formula & symmetry & system & theory & remark & result \\
\hline
fluorite-type CrO$_2$ & Fm$\bar{3}$m & - & LDA & - & softest optical mode frequency at q = 0 (negative if unstable) 401.3 cm-1 \\
NaTcCl$_4$ & P$\bar{1}$ & - & r2SCAN+rVV10 & - & average Bader volume per Na atom 9.5 Å³; average Bader volume per Tc atom 15.0 Å³; average Bader volume per Cl atom 28.9 Å³ \\
DyZrSb & I4/mmm & (001) surface & r2SCAN & - & work function φ 2.47 eV \\
CdTaNi$_2$ & P4/mmm & - & HSE06 & - & elastic stiffness c13 85.37 GPa; elastic stiffness c33 203.1 GPa; elastic stiffness c44 54.65 GPa; Voigt-Reuss-Hill Poisson ratio ν$_{VRH}$ 0.304; aggregate compressional wave velocity V$_P$ 4.484 km/s; aggregate shear-wave velocity V$_S$ 2.380 km/s \\
Fe$_3$Co$_2$Ni$_3$ & Immm & - & r2SCAN + spin-orbit coupling & - & Co orbital moment for magnetization along the c axis 0.078 Bohr magnetons \\
BiAlO$_3$ (11$\bar{2}$0) covered by CaTiO$_3$ (100) & - & - & r2SCAN+rVV10 & - & shortest interatomic distance across the interface 1.86 Å \\
HgSbP & P3m1 & - & r2SCAN+rVV10 & - & D(E$_F$) 0.26 per eV per atom \\
KAu$_3$Si$_2$ & C2/m & - & r2SCAN & - & average Bader volume per K atom 20.3 Å³; average Bader volume per Au atom 28.8 Å³; average Bader volume per Si atom 14.2 Å³ \\
IrCuSn$_4$ & I4/mcm & - & r2SCAN & - & principal component of the electric field gradient at the copper site -4.31 ×10²¹ V/m²; asymmetry parameter of the electric field gradient at Cu 0.00; Cu quadrupolar coupling magnitude 22.9 MHz; highest Cu NQR frequency 11.5 MHz; principal component of the electric field gradient at the tin site -4.35 ×10²¹ V/m²; asymmetry parameter of the electric field gradient at Sn 0.95 \\
AgAuP$_3$ & C2/m & - & r2SCAN & - & electron density-of-states effective mass 0.43 m_e; effective DOS N$_c$ (T = 300 K) 7e+18 per cm³; energy offset of the second conduction band from the first 0.67 eV; hole effective mass 0.39 m_e; density of states effective mass of holes 0.45 m_e; valence band effective density of states N$_v$ at 300 K 7.6e+18 per cm³ \\
cuprite Cu$_2$O & - & - & HSE06 + spin-orbit coupling & - & intrinsic conductivity normalised by the relaxation time τ at 900 K 3.4e-05 ×10¹⁸ per Ω m s \\
amorphous W80N20 & - & - & r2SCAN & a learned potential made the glass & mass density 17.1 g/cm³ \\
LaCuSi & P63/mmc & pH: 7 & a Pourbaix diagram (r2SCAN, with tabulated energies of ions and oxides) & - & ΔG$_{pbx}$ (pH 7, 1.23 V) 6.08 eV/atom; mole fraction of constituent elements other than O and H leached or evolved as gas at 1.23 V, pH 7 67 %; Pilling–Bedworth ratio for the O-containing solids formed at pH 7 and 1.23 V 0.3 \\
Cs$_2$NaMn(CN)$_6$ & P2$_1$/c & - & r2SCAN & - & net magnetization 0.12 μB/atom \\
minrecordite (CaZn(CO$_3$)$_2$) & - & - & rev-vdW-DF2 & - & volume 10.8 Å³ per atom \\
Mn2Ir & Pnma & - & r2SCAN & - & unsigned on-site spin magnetic moment (Mn, w/ SOC) 3.64 Bohr magnetons \\
C$_8$H$_8$Br$_2$O & P2$_1$ & - & r2SCAN+rVV10 & - & hole effective mass along the b axis 1.3 m_e; valence-band hole effective mass at an angle of 21° to a 24 m_e \\
Cs$_2$RbFeF$_6$ & I4/m & spins alternating (101) planes & r2SCAN & - & net magnetization 0.00 μB/atom \\
Ba3Cd2Sb4 & C2/m & - & HSE06 + spin-orbit coupling & - & undoped electrical conductivity over relaxation time along the best-conducting direction at 300 K 14 ×10¹⁸ per Ω m s; undoped electrical conductivity over relaxation time along the best-conducting direction at 600 K 21 ×10¹⁸ per Ω m s; undoped electrical conductivity over relaxation time along the best-conducting direction at 900 K 27 ×10¹⁸ per Ω m s; undoped conductivity-to-relaxation-time ratio in the second most conductive principal direction at 300 K 11 ×10¹⁸ per Ω m s; undoped conductivity-to-relaxation-time ratio in the second most conductive principal direction at 600 K 16 ×10¹⁸ per Ω m s; undoped conductivity-to-relaxation-time ratio in the second most conductive principal direction at 900 K 20 ×10¹⁸ per Ω m s \\
K$_2$Li(NH$_2$)$_3$ & P4$_2$/m & - & r2SCAN & - & closest N–H contact distance 1.02 Å; closest Li–N contact distance 2.07 Å; closest K–N contact distance 2.81 Å \\
Na$_3$SeO$_4$F & I4/mcm & - & SevenNet-0 (machine-learned potential) & - & incompressibility 31 GPa \\
Cs$_7$NbIn$_3$As$_5$ & P$\bar{1}$ & - & r2SCAN+rVV10 & - & electron density-of-states effective mass 2.5 m_e; effective DOS N$_c$ (T = 300 K) 1e+20 per cm³; energy offset of the second conduction band from the first 0.05 eV; hole effective mass 3.2 m_e; density of states effective mass of holes 3.1 m_e; valence band effective density of states N$_v$ at 300 K 1.3e+20 per cm³ \\
Ce$_6$Os$_2$Pb & C2/m & - & r2SCAN & - & Pb 6s electron count per atom (filled states) 1.5; E$_F$-referenced center of mass of the occupied Pb 6s partial DOS -8.62 eV; Pb 6p electron count per atom (filled states) 2.8; E$_F$-referenced center of mass of the occupied Pb 6p partial DOS -1.80 eV \\
WCr$_3$B$_4$ & Imm2 & - & r2SCAN & - & W 5d electron count per atom (filled states) 4.9; E$_F$-referenced center of mass of the occupied W 5d partial DOS -4.28 eV; Cr 3d electron count per atom (filled states) 5.1; E$_F$-referenced center of mass of the occupied Cr 3d partial DOS -2.81 eV; B 2p electron count per atom (filled states) 2.5; E$_F$-referenced center of mass of the occupied B 2p partial DOS -5.46 eV \\
RbKTl$_2$S$_2$ & Pm & - & SevenNet-0 (machine-learned potential) & doubtful: it relaxed to a cell whose proportions differ from the given one's by over 8% & mixing energy relative to RbTlS and KTlS in the P3m1 structure 2.902 meV atom⁻¹ \\
InAlS$_2$ & Ima2 & - & LDA & doubtful: it includes the strain energy of another functional's geometry & heat of formation -0.89 eV/atom \\
Zr$_6$ZnGa$_2$ & P$\bar{6}$2m & - & r2SCAN & - & Zr 4d electron count per atom (filled states) 3.1; E$_F$-referenced center of mass of the occupied Zr 4d partial DOS -1.21 eV; Zn 3d electron count per atom (filled states) 9.9; E$_F$-referenced center of mass of the occupied Zn 3d partial DOS -7.13 eV; Ga 4s electron count per atom (filled states) 1.2; E$_F$-referenced center of mass of the occupied Ga 4s partial DOS -6.32 eV \\
AgPdNbO4 & I4/mmm & - & r2SCAN & - & calculated bandgap 0.00 eV \\
SrGeV2O8 & C2/m & - & r2SCAN & - & average Bader charge of Sr 1.71 e; average Bader charge of Ge 2.62 e; average Bader charge of V 2.28 e; average Bader charge of O -1.11 e \\
Al$_2$Ge$_2$Te$_5$ & P$\bar{3}$m1 & - & r2SCAN+D4 & - & sliding energy barrier 1.35 meV Å⁻²; barrier height for layer gliding (at the higher-barrier gap where there are two) 1.35 meV Å⁻² \\
VFeCoSi & F-43m & - & r2SCAN + spin-orbit coupling & - & orbital contribution to the V magnetic moment with spins oriented along the a axis 0.006 Bohr magnetons; orbital contribution to the Fe magnetic moment with spins oriented along the a axis -0.003 Bohr magnetons; orbital contribution to the Co magnetic moment with spins oriented along the a axis 0.026 Bohr magnetons \\
RhSn4S8 & R-3m & - & HSE06 & - & calculated spin-resolved band gap (one channel) 1.20 eV \\